Simulation summary

| crystal | space group | system | method | remark | result | measured |
|---|---|---|---|---|---|---|
| orthorhombic Sc₄AuCBi | Cmcm | - | r2SCAN meta-GGA | - | formation enthalpy -0.8 eV/atom | - |
| orthorhombic V₆Si₅ | Ibam | (170)-oriented surface | r2SCAN meta-GGA | - | surface energy 2.4 J m-2 | - |
| MgV3O9 | C2/c | - | r2SCAN meta-GGA | - | formation energy relative to the convex hull 131 meV per atom; cohesion energy 5.57 eV/atom; density ρ 2.58 g/cm^3 | - |
| orthorhombic Sc₂Zn₂Al | Immm | - | r2SCAN meta-GGA | - | spectral extent of optical hyperbolicity 0.00 eV; absorptive part ε_2 of the interband dielectric function averaged from 800 to 2500 nm 40 | - |
| tetragonal YV₂Si₂ | I4/mmm | - | r2SCAN meta-GGA | - | bare Drude plasma energy 3.02 eV; lowest unscreened intraband plasma energy over electric-field directions 1.41 eV; position of the lowest plasmon resonance 17.68 eV; solar absorptance of an opaque sample 47 %; daylight transmission at 10 nm thickness 23 %; spectral extent of optical hyperbolicity 0.01 eV | - |
| tetragonal gallium(III) selenide | I4₁md | (001)-plane biaxial strain: +2.4%, cell clamped out of plane | evGW0@r2SCAN | - | calculated VBM–CBM gap 3.3 eV | unstrained Ga2Se3 (Cc): band gap 2.28 eV (optical absorption edge) |
| cubic Sr₃LaP₃ | P2₁3 | - | HSE06 + SOC | - | S (undoped, τ ∝ 1/DOS, 900 K) 939 μV/K | - |
| trigonal PbRhTeO₆ | P3̄1c | - | r2SCAN meta-GGA | - | in-plane (ab) hole effective mass 2.5 m_0; effective mass of holes in the c direction 3.0 m_0 | - |
| a-O₀.₆₆₆₇Ti₀.₃₃₃₃ | - | C replacing Ti, ⟨…⟩ over sites | HSE06 hybrid DFT | this method missed its lab check; a learned potential made the glass; only 2 of 6 sites gave a value | ε_vert(+1→0) − E_VBM 2.44 eV; vertical (Franck–Condon) +1 → 0 transition level below the CBM 1.78 eV | - |
| tetragonal MnNiAs | P4/nmm | - | r2SCAN meta-GGA | - | modulus of rigidity (G) 42 GPa; Young's modulus (Y) 112 GPa | - |
| rhombohedral RbGdSe₂ | R3̄m | (101̄4)-oriented surface, Se-terminated, with RbGd beneath, from the bulk band edges | HSE06 hybrid DFT | - | surface ionization potential 5.0 eV | - |
| tetragonal AgCd₂GaS₄ | I4̄2m | - | r2SCAN meta-GGA | signs depend on the cell's orientation | 41 component of the linear electro-optic tensor r 3.03 pm/V; 63 component of the linear electro-optic tensor r 2.91 pm/V | - |
| PtCo2GeSi2 | Amm2 | - | r2SCAN meta-GGA | - | formation enthalpy -0.2 eV/atom | - |
| amorphous La1O1.09N0.27 on 4H-SiC | - | - | r2SCAN with hybrid band edges | a learned potential made the glass | hole tunneling barrier 0.60 eV | - |
| α-bismuth arsenate | - | As vacancy | HSE06 hybrid DFT | - | (-/5-) charge transition level above the VBM 2.43 eV; (-/5-) charge transition level below the CBM 2.39 eV | - |
| cubic TiFe₄Au | F4̄3m | - | r2SCAN meta-GGA | - | density of states at the Fermi energy 0.47 per eV per atom | - |
| monoclinic Ca₂VF₈ | C2/m | - | r2SCAN+U | - | calculated smallest direct gap 1.75 eV | - |
| Sc6IrPt5 | Cmmm | - | r2SCAN meta-GGA | - | orbital-resolved DOS at E_F for Sc 3d (eV⁻¹ per Sc atom) 0.43; orbital-resolved DOS at E_F for Ir 5d (eV⁻¹ per Ir atom) 0.43; orbital-resolved DOS at E_F for Pt 5d (eV⁻¹ per Pt atom) 0.26 | - |
| La4ScGa5 | P4/mmm | - | r2SCAN meta-GGA | - | incompressibility 60 GPa | - |
| cubic K₂LiVF₆ | Fm3̄m | - | r2SCAN+U shifted to the HSE06 gap | - | E_onset (direct absorption, α = 10/μm) 7.35 eV; α_dir(589 nm) 0.00 per μm; photovoltaic efficiency limit of a 0.5 μm film from direct optical transitions 0.3 % | - |
| monoclinic CaCu₂Sn₂ | C2/m | - | r2SCAN meta-GGA | - | lattice vibrational free energy at 50 K 24 meV per atom; lattice vibrational free energy at 100 K 18 meV per atom; lattice vibrational free energy at 200 K -5 meV per atom; lattice vibrational free energy at 298 K -40 meV per atom; lattice vibrational free energy at 600 K -192 meV per atom; lattice vibrational free energy at 1000 K -452 meV per atom | - |
| tetragonal LaY₄Rh₅ | P4/mmm | - | r2SCAN meta-GGA | - | bare Drude plasma energy 4.24 eV; lowest unscreened intraband plasma energy over electric-field directions 4.15 eV; position of the lowest plasmon resonance 11.27 eV; localised surface plasmon Q factor (−ε_1/ε_2) for 633 nm light 0.40; solar absorptance of an opaque sample 41 %; daylight transmission at 10 nm thickness 42 % | - |
| BaAgGaSn2 | I-4m2 | - | r2SCAN meta-GGA | - | n(Ba 5p) per atom summed over filled states 6.0; normalized first moment of the occupied Ba 5p projected density of states about E_F -14.15 eV; n(Ag 4d) per atom summed over filled states 9.8; normalized first moment of the occupied Ag 4d projected density of states about E_F -5.07 eV; n(Ga 4s) per atom summed over filled states 1.3; normalized first moment of the occupied Ga 4s projected density of states about E_F -6.24 eV | - |
| Ge0.867Cr0.133Te | R3m | random alloy | r2SCAN+rVV10 | - | formation enthalpy -0.1 eV/atom | - |
| antifluorite beryllium carbide | - | - | rev-vdW-DF2 | - | formation enthalpy -0.3 eV/atom | formation enthalpy -28 kcal/mol (298 K) |
| rhombohedral MgPt(BO₃)₂ | R3̄ | for T = 600 K | r2SCAN meta-GGA | - | median group speed of heat-carrying modes in the direction of poorest heat conduction 2.0 km s⁻¹; median relaxation time τ of the heat carriers in the most thermally resistive direction 9.4 ps | - |
| alpha-gallium(III) oxide | R3̄c | F replacing O, growth conditions most conducive to defect formation | r2SCAN with HSE06 band edges | further charges may be stable | defect formation energy ΔH_D,q (q = +1, E_F = E_V) -3.11 eV; defect formation energy ΔH_D,q (q = 0, E_F = E_V) 1.49 eV | - |
| triclinic iron(II) hydrazinium sulfate | P1̄ | - | r2SCAN+U+rVV10 | - | specific heat at constant volume at 298 K 0.896 J g⁻¹ K⁻¹ | - |
| cubic ordered BaZr₀.₅Ti₀.₅O₃ | Fm3̄m | - | r2SCAN meta-GGA | - | ε(0) 130 | - |
| triclinic BiZrO₄ | P1̄ | - | r2SCAN meta-GGA | - | conduction-band density-of-states effective mass 1.2 m_0; N_C (300 K) 3.2e+19 per cm³; E_CB2 − E_CB1 0.41 eV; effective mass of holes 4.5 m_0; hole density-of-states effective mass 4.5 m_0; effective density of states in the valence band at room temperature 2.4e+20 per cm³ | - |
| Hf3CoSi3 | C2/m | (10-1) surface | r2SCAN meta-GGA | - | surface energy 2.3 J m-2 | - |
| tetragonal ordered Mg₁.₅Zn₀.₅SnO₃ | P4mm | under 3 GPa pressure | r2SCAN+D3(BJ) | - | volume 14 Å³/atom | - |